crystal	space group	system	theory	remark	result	experiment
VTaNbC3	I4mm	-	GGA-PBEsol	-	lowest q = 0 optical phonon frequency ν_opt (minus sign if imaginary) 157.7 1/cm	-
SbBO4	I-4	-	HSE	-	calculated bandgap energy 4.69 eV	-
tetragonal rutile stannic oxide	-	-	GGA-PBEsol	-	lowest q = 0 optical phonon frequency ν_opt (minus sign if imaginary) 95.90 1/cm; direction-averaged lattice contribution to the thermal conductivity at 300 K 36.94 W/(m·K); phonon thermal conductivity κ_ph in the plane normal to c at 300 K 31.08 W/(m·K); lattice thermal conductivity in the c direction at 300 K 48.66 W/(m·K); lattice thermal conductivity (κ_xx + κ_yy + κ_zz)/3 at 300 K with one isotope per element 38.90 W/(m·K)	thermal conductivity = 30.3 W/(m K) (ceramic, 311 K, 98% SnO2, bulk density 6.62 g/cm3), thermal conductivity = 55 W/(m K) (rutile, in the basal plane), thermal conductivity = 51.4 W/(m K) (tetragonal, single crystal, along c, 298 K, laser flash)
KSnBi	P63mc	-	PET-OMAD-S (machine-learned potential)	-	bulk elastic modulus 20 GPa	-
CeNBr₃	F222, no. 22	-	HSE	-	calculated bandgap energy 4.61 eV	-
LiTi4O5	I4/m	-	r²SCAN	-	bulk elastic modulus 217 GPa	-
HfO2: monoclinic HfO2 with 1 F and 2 H added, and 1 O removed, in charge state +1, structure fad108	-	-	PBEsol	-	energy relative to the starting structure -0.32 eV	-
Li2O	Fm-3m	at 5 GPa	GGA-PBEsol	-	V/N 7.6 Å3/atom	Li2O (Fm-3m) at ambient pressure: volume = 8.23 Å³/atom (diffraction)
Rb2MoBr6	Fm-3m	-	r²SCAN+U+rVV10	the magnetic order is undecided	net spin moment 0.22 Bohr magnetons per atom	-
ThOsC6	P6/mmm	-	r²SCAN+rVV10	-	density 8.50 g/cc; decomposition energy (negative if stable) 97 meV/atom; crystal binding energy relative to isolated atoms 7.72 eV/atom; total DOS at the Fermi energy 0.39 per eV per atom	-
Al2O3	Pbcn	-	GGA-PBE	-	rigidity modulus 144 GPa; Young's modulus 358 GPa	Al2O3 (R-3c): Young's modulus = 379 GPa (ceramic, 99.5% alumina); Al2O3 (phase not stated): shear modulus = 152 GPa (ceramic, 298 K, 99.5% purity)
Hg₂ScBr₅	C2/m, no. 12	-	r²SCAN+D4	-	net spin moment 0.00 Bohr magnetons per atom	-
wurtzite boron phosphide	P6₃mc, no. 186	-1% equibiaxial strain in (0001)	GGA-PBEsol	-	lowest q = 0 optical phonon frequency ν_opt (minus sign if imaginary) 210.6 1/cm; direction-averaged lattice contribution to the thermal conductivity at 300 K 484.8 W/(m·K); phonon thermal conductivity κ_ph in the plane normal to c at 300 K 530.0 W/(m·K); lattice thermal conductivity in the c direction at 300 K 394.3 W/(m·K); lattice thermal conductivity (κ_xx + κ_yy + κ_zz)/3 at 300 K with one isotope per element 536.2 W/(m·K)	unstrained BP (F-43m): thermal conductivity = 490 W/(m K); unstrained BP (zincblende, F-43m): thermal conductivity = 460 W/(m K)
Rh3Sb2S2	I213	-	r²SCAN	-	net spin moment 0.00 Bohr magnetons per atom	-
BeCdZnTe₃	P3m1, no. 156	-	LDA	-	V/N 26.8 Å3/atom	-
rubidium hexachloroplumbate (Rb₂PbCl₆)	Fm3̄m, no. 225	-	r²SCAN	-	density 3.620 g/cc; ⟨d_NN⟩ 2.782 Å; lattice parameter a 10.27 Å; average nearest-neighbor distance at the 6-coordinate Pb site 2.539 Å	a = 10.22 Å (K2PtCl6 type (J1_1))
α-GeTe	R3m	-	PW91	-	V/N 28.0 Å3/atom	GeTe (Fm-3m): volume = 26.81 Å³/atom (diffraction)
SrCrHO₂	P4/mmm, no. 123	-	r²SCAN+U+rVV10	-	net spin moment 0.00 Bohr magnetons per atom	-
Tb₂Ir₂CuAl	C2/m, no. 12	-	r²SCAN	4f moments left out	net spin moment 0.00 Bohr magnetons per atom	-
ordered Hf₀.₅Zr₀.₅MoC₂	C2/m, no. 12	-1.6% equibiaxial strain in (001)	GGA-PBEsol	-	near-Fermi-level density of states (DOS, window half-width ≈ 0.2 eV) 0.311 states/eV per atom; ΔE vs. the undeformed cell 11.11 meV/atom; mean in-plane normal stress in the tension-positive convention -10.18 GPa	-
vanadium trioxide (V₂O₃)	P2₁/m, no. 11	gap: HSE06, wavelength: 589, thickness: 500	r²SCAN+U with independent particles and HSE06's gap, where absorption reaches 1 per μm	by direct transitions alone, 0.51 eV above the indirect gap	optical absorption edge taken at α = 1 μm⁻¹ 2.10 eV	-
thallium(I) arsenate (Tl₃AsO₄)	P6₃, no. 173	-	r²SCAN	-	calculated bandgap energy 2.89 eV	-
cubic double perovskite barium magnesium tungstate	-	-	HSE	-	calculated direct band gap 4.39 eV	-
cuprous aluminum chloride (CuAlCl₄)	P4̄2c, no. 112	-	r²SCAN	-	density 2.61 g/cc; decomposition energy (negative if stable) -22 meV/atom; crystal binding energy relative to isolated atoms 3.51 eV/atom	-